DFT results

Experiment gives La2O3 (hexagonal, P-3m1) at ambient pressure a band gap of 5.8 eV. PBE0@PBE gives hexagonal La2O3 (under 2.5 GPa) a calculated band gap of 6.45 eV.

PET-OMat-S (machine-learned potential) predicts that a neutral gallium vacancy (next to 1 As and 3 Sb) in In2GaSbAs2 in P3m1, #156 (48-site supercell, all Δμ = 0 relative to the elemental phases) has a formation energy of 2.10 eV.

PET-MAD-S 1.6+D3(BJ) (machine-learned potential) gives a sheet of ZnGeBr6 in R3, #146 (5 layers thick) a cleavage energy of 0.22 J/m².

r2SCAN with spin-orbit coupling predicts that BeSiP2 in I-42d has a valley splitting of the valence edge in r2SCAN of 0.000 meV.

GGA-PBE predicts that Sc2Co3Si in R-3m, #166 has a net magnetic moment of 0.00 μB per atom.

GGA-PBEsol predicts that fluorine incorporated on the oxygen sublattice (site 5 of 5) in Al2GeSiO7 in Cm, #8 (dopant: F, 3.57%) (remark: doubtful: differences from other cells or methods may come from unequal k-meshes, smearings or other settings) has a largest spin moment on one atom of 0.160 μB.

r²SCAN gives Pd3AuH in Pm-3m, #221 a net magnetic moment of 0.00 μB per atom.

r2SCAN+D4 gives Cd3Se2Br2 in Pmc21, #26 an exfoliation energy of 9.1 meV/Å².

r²SCAN predicts that Cu7Sn2S8 in Pm, #6 has a calculated band gap of 0.00 eV.

r2SCAN+rVV10 predicts that Rb2SnS2 in Pm has a volume of 34.4 Å³ per atom.

In experiments on AgAuZn2 (Fm-3m), the volume is 15.60 Å³/atom (diffraction). r²SCAN gives AgAuZn2 in Fm-3m a volume of 15.5 Å³ per atom.

DFT-LDA gives Cs2PdC2 in P-3m1, #164 (remark: doubtful: it includes the strain energy of another functional's geometry) a formation energy of 0.07 eV per atom.

r²SCAN predicts that CsMnO2 in I-42d, #122 has a calculated band gap of 0.00 eV.

r²SCAN predicts that La2Hg2Cd12Zn3 in R-3m, #166 has a density of 9.00 g/cm³, an energy above competing phases of 37 meV/atom, a cohesive energy of 1.59 eV/atom and a states at Fermi level of 0.27 per eV per atom.

HSE gives NaLiTe in P63mc a calculated least direct gap of 3.00 eV.

r2SCAN+U predicts that Ba3Sr2Fe3O10(O2) in P4/mmm, #123 has a volume of 13.5 Å³ per atom.

As measured, BP (F-43m) has a cohesive energy of 5.04 eV per atom (heats of formation). As measured, BP (cubic, F-43m) has a density of 2.97 g/cm³. r²SCAN predicts that BP in P63/mmc, #194 has a density of 1.85 g/cm³, an energy above competing phases of 405 meV/atom and a cohesive energy of 4.87 eV/atom.

DD-RSH-CAM with spin-orbit coupling gives KLuP2S6 in P312, #149 a calculated excess of the least direct gap over the band gap by DD-RSH-CAM of 0.14 eV.

PBE+D3(BJ) predicts that a sheet of Al2SeS in R3m (2 layers) has a cleavage energy of 0.29 J/m².

r²SCAN gives Ra2SrI6 in P-3m1, #164 an electronic permittivity of 3.53.

HSE predicts that Ba4N2HI in R-3m, #166 has a calculated least direct gap of 2.01 eV.

r²SCAN predicts that Mo2B7 in P-3m1, #164 has a net magnetic moment of 0.00 μB per atom.

MS2 predicts that CoAl in P213, #198 (at the lattice parameters of CoSi) has a calculated smallest direct gap of 0.172 eV.

Experimentally, unstrained SiC (3C, F-43m) has an electron mass of 0.32 m_e (conductivity). DFT-LDA gives 3C-SiC (uniaxially strained by -1% along [001]) (remark: doubtful: the result may have an error that comes from the set-up or the analysis) a mean electron effective mass of 0.30 electron masses.